crystal  symmetry  system  theory  remark  result  observed
Li2Ba2SbAs  P-6m2  -  r²SCAN+rVV10  -  mean atomic volume 29 A^3/atom  -
Rb2VPoSe2  C2/m  -  r²SCAN+rVV10  -  electron band mass 2.30 m_0  -
Ga₂CoI₈  C2/m  -  r²SCAN+U+rVV10  -  formation enthalpy -0.5 eV/atom  -
BiIn2TaO8  Cmmm  -  r2SCAN  -  Bi root mean square displacement (1D RMSD) at 0 K 0.028 angstrom; In root mean square displacement (1D RMSD) at 0 K 0.032 angstrom; Ta root mean square displacement (1D RMSD) at 0 K 0.030 angstrom; O root mean square displacement (1D RMSD) at 0 K 0.057 angstrom  -
Fe₄NbY  F4̄3m  -  r2SCAN  -  Fe–Fe nearest-neighbor distance 2.52 angstrom; distance between the nearest niobium and iron atoms 2.96 angstrom; distance between the nearest yttrium and iron atoms 2.96 angstrom  -
Nb₂As  Pnma  -  r2SCAN  -  interband part of Im ε(ω) at a photon energy of 0.5 eV 99; interband part of Im ε(ω) at a photon energy of 0.75 eV 73; interband part of Im ε(ω) at a photon energy of 1 eV 46; interband part of Im ε(ω) at a photon energy of 1.25 eV 34; interband part of Im ε(ω) at a photon energy of 1.5 eV 25; interband part of Im ε(ω) at a photon energy of 2 eV 22  -
SmKSiSe₄  P2₁  -  r²SCAN+rVV10  -  distance between the nearest silicon and selenium atoms 2.24 angstrom; distance between the nearest samarium and selenium atoms 2.95 angstrom; distance between the nearest potassium and selenium atoms 3.30 angstrom  -
half-Heusler HfCoSb  F-43m  -  rev-vdW-DF2  -  B0 148 GPa  -
Al₅Cu₄Co  C2/m  -  PBEsol  -  formation enthalpy -0.3 eV/atom  -
Sr3CaGe2  Ibam  -  r2SCAN  -  calculated bandgap 0.6 eV  -
CaGeSe2  P4/mmm  -  HSE06  -  calculated bandgap 0.8 eV  -
PdPt6B3  P1  -  r2SCAN  -  interband part of Im ε(ω) at a photon energy of 0.5 eV 99; interband part of Im ε(ω) at a photon energy of 0.75 eV 62; interband part of Im ε(ω) at a photon energy of 1 eV 42; interband part of Im ε(ω) at a photon energy of 1.25 eV 33; interband part of Im ε(ω) at a photon energy of 1.5 eV 28; interband part of Im ε(ω) at a photon energy of 2 eV 22  -
SrYCuTe2Se  Cmcm  -  r²SCAN+rVV10  -  ΔE_hull 8 meV atom⁻¹; crystal binding energy relative to isolated atoms 4.57 eV/atom; mass density 5.84 g/cm³; formation enthalpy with spin-orbit coupling -1.538 eV/atom  -
SrTeF6  P21/c  -  r2SCAN  -  mass density 4.77 g/cm³; energy above the convex hull of competing phases 1 meV atom⁻¹; crystal binding energy relative to isolated atoms 4.17 eV/atom  -
P-6m2 ZrTe(10-11) on P42/nmc HfO2(100)  -  -  r²SCAN+rVV10  this method failed a lab check: work of separation  separation work 1.90 J/m^2  -
PbRb₂Se₂  Ibam  -  PBEsol  -  formation enthalpy -0.8 eV/atom  -
η-manganese(II) nitride  I4/mmm  (001) in-plane biaxial strain of +3%, no out-of-plane cell relaxation  TM  -  density of states N(E) averaged over approximately EF ± 0.4 eV 0.387 states/eV per atom; largest local spin magnetic moment μ_spin 3.551 μ_B  unstrained Mn3N2 (I4/mmm): ordered moment = 3.4 μB (for Mn, 11 K, neutron powder diffraction)
silver monofluorophosphate  C2/c  Cd atom occupying an Ag lattice site (Cd(Ag)), 4a position with (x, y, z) = (0, 0, 0)  HSE06  -  (0/+) thermodynamic transition level above the valence band edge 2.58 eV; (0/+) thermodynamic transition level below the conduction band edge 0.09 eV  -
Ag2Se  C2/m  -  r2SCAN  -  shear modulus 6 GPa; Young's modulus 16 GPa  -
GaTi₈C₄  I4/m  Zr atom occupying a Ti lattice site (Zr(Ti)) (site 2 of 2), 12.5% Zr-doped  LDA  -  density of states N(E) averaged over approximately EF ± 0.4 eV 0.626 states/eV per atom  -
HgAg₂GeTe₃S  Cm  -  r²SCAN + spin-orbit coupling  The undoped crystal's own electrons and holes change the coefficient by 10 μV/K or more up to 10¹⁹ per cm³ at 600 K and up to 10²⁰ at 900 K, and the second set's often at heavier doping and lower temperature too. Those values, of which some even have their sign reversed, hang on the gap, and on giving electrons and holes the same relaxation time. r2SCAN usually makes a gap too narrow. HSE06 gives these bands a gap of 0.62 eV  largest principal value of the undoped σ/τ tensor at 300 K 0.0069 ×10¹⁸ per Ω m s; largest principal value of the undoped σ/τ tensor at 600 K 0.31 ×10¹⁸ per Ω m s; largest principal value of the undoped σ/τ tensor at 900 K 1.7 ×10¹⁸ per Ω m s; second-largest principal value of intrinsic σ/τ at 300 K 0.0046 ×10¹⁸ per Ω m s; second-largest principal value of intrinsic σ/τ at 600 K 0.19 ×10¹⁸ per Ω m s; second-largest principal value of intrinsic σ/τ at 900 K 1.0 ×10¹⁸ per Ω m s  -
Co₃Fe₂  P3m1  Al atom occupying a Fe lattice site (Al(Fe)) (site 1 of 4), 25% Al-doped  MS-PBEl  -  density of states N(E) averaged over approximately EF ± 0.4 eV 0.990 states/eV per atom; spin polarization near the Fermi level -51.05 %; net spin magnetic moment per cell 16.9 μ_B; largest local spin magnetic moment μ_spin 2.519 μ_B  -
Hf₃Y₂Ge₄  P4₁2₁2  -  r2SCAN  -  magnetic polarization J 0.016 T; DOS spin polarization at EF 1 %  -
w-aluminum nitride  -  Y–Ge defect pair (Y(Al)–Ge(Al))  PBE0  the host may rearrange around Ge_Al–Y_Al(-1)  (−/+) thermodynamic transition level above the valence band edge 4.98 eV  -